First-principles data

Compound	Space group	System	measured	Method	Result
Cs2LiVF6	C2/m, monoclinic	-	-	DFT-HSE06	calculated smallest direct band-gap energy E_g,dir 3.62 eV
RhAsSe	Pca21, orthorhombic	-	-	DFT-r2SCAN	∂E_g/∂p 21.1 meV/GPa; calculated slope of E_g versus the natural logarithm of volume -2.98 eV; calculated direct band gap deformation potential ∂E_g,dir/∂ln V -2.57 eV; bulk modulus B 142 GPa
LaPdGa3Ge	I4mm, tetragonal	-	-	DFT-r2SCAN	stiffness coefficient c11 136 GPa; stiffness coefficient c12 44.0 GPa; stiffness coefficient c13 63.4 GPa; stiffness coefficient c33 102 GPa; stiffness coefficient c44 42.4 GPa; stiffness coefficient c66 30.6 GPa
InGa6As5Sb2	Imm2	-2% biaxial strain in the (001) plane	-	PET-OMAD-S (machine-learned potential)	cell volume per atom 24.5 A^3/atom
AgInTeSe(11-1) slab	Cc, monoclinic	terminated by Te over In, Te and In, from the bulk band edges	-	DFT-HSE06	surface electron affinity (EA) 4.66 eV
Mg8Ta3NbN12	P1, triclinic	-	-	DFT-r2SCAN	shear modulus 142 GPa; elastic modulus 337 GPa
ordered Ga0.25Al0.75N	Amm2, orthorhombic	uniaxial strain ε = +2% along [100]	Ga0.25Al0.75N (alloy, P63mc): band gap 5.2 eV (film, doped, 295 K, photoluminescence)	DFT-HSE06	calculated E_g 4.47 eV
Mg3Sb2(0001) [P-3m1] on top of Bi2TeO6(010) [Cmce]	-	-	-	r²SCAN+rVV10	work of separation per unit area 2.38 J m⁻²; shortest interatomic distance across the interface 1.88 Å; interface dipole potential step ΔV -2.65 eV
MgZn5CdS7	Cm, monoclinic	-	-	DFT-HSE06	calculated E_g (direct) 3.135 eV
beta-RuP4	-	interstitial H atom, in the growth environment that most promotes this defect	-	r²SCAN with HSE06 band edges	defect formation enthalpy with the Fermi energy at midgap 1.71 eV
Ba2AuZnN	P21/m, monoclinic	-	-	r²SCAN+rVV10	mean Bader atomic volume of barium 28.1 Å^3; mean Bader atomic volume of gold 36.6 Å^3; mean Bader atomic volume of zinc 17.9 Å^3; mean Bader atomic volume of nitrogen 18.7 Å^3
BeAlGaTe3Se	P1, triclinic	-	-	B3LYP+SOC	cell volume per atom 28.8 A^3/atom